First-principles data

Q: What does r²SCAN give for Na2HfWO6 (R-3)?
A: The mean electron mass is 0.59 m_e.

Task: estimate the GGA-PBE result for Ge4SnTe5 (Cm, no. 8).
Answer: mean electron mass 0.23 m_e

Task: estimate the r²SCAN result for vacancy-ordered double perovskite Cl6Cs2Sn (-0.5% biaxial strain in the (001) plane).
Answer: mean electron mass 0.60 m_e

Task: estimate the r²SCAN result for a 2D form of InS (-1.2% uniaxial strain along a shortest lattice vector).
Answer: mean electron mass 0.26 m_e

Q: What does r²SCAN+rVV10 give for In2STe2 (Cc, no. 9)?
A: The mean electron mass is 0.19 m_e.

Q: What does LDA give for geikielite (MgO3Ti) (on the lattice of MgGeO3) (remark: doubtful)?
A: The mean electron mass is 3.26 m_e.

Task: estimate the LDA result for CuAu-type GaInP2 (-2% biaxial strain in the (001) plane).
Answer: mean electron mass 0.09 m_e
As measured, GaInP2 (alloy, F-43m) has an electron mass of 0.092 m_e (film, optically detected cyclotron resonance).

Task: estimate the LDA result for NaCl-type INa (at 1.5 GPa).
Answer: mean electron mass 0.24 m_e

Q: What does r²SCAN give for GeO3Sn (R-3, no. 148)?
A: The mean electron mass is 0.98 m_e.

Q: What does r²SCAN give for BiLi6Sb (Pmmn, no. 59) (2 + 2 superlattice) (remark: doubtful)?
A: The mean electron mass is 0.35 m_e.

Q: What does rSCAN give for Al2In3N6Sc (C2, no. 5)?
A: The mean electron mass is 0.21 m_e.

Q: What does r²SCAN give for As2O6Pb (P-31m, no. 162)?
A: The mean electron mass is 0.37 m_e.

Task: estimate the LDA+SOC result for AlGaP2 (P-4m2, no. 115) (+2% biaxial strain in the (001) plane).
Answer: mean electron mass 0.29 m_e

Task: estimate the GGA-PBEsol result for O4SiSn (I-4, no. 82) (on the lattice of GeSiO4).
Answer: mean electron mass 0.53 m_e

Q: What does GGA-PBEsol give for corundum-type Mg4Ta2O9 (P-3c1) (+2.4% biaxial strain in the (11-20) plane)?
A: The mean electron mass is 1.31 m_e.

Task: estimate the WC result for Cl3K2Na (I4/mmm, no. 139) (-3% biaxial strain in the (001) plane).
Answer: mean electron mass 0.44 m_e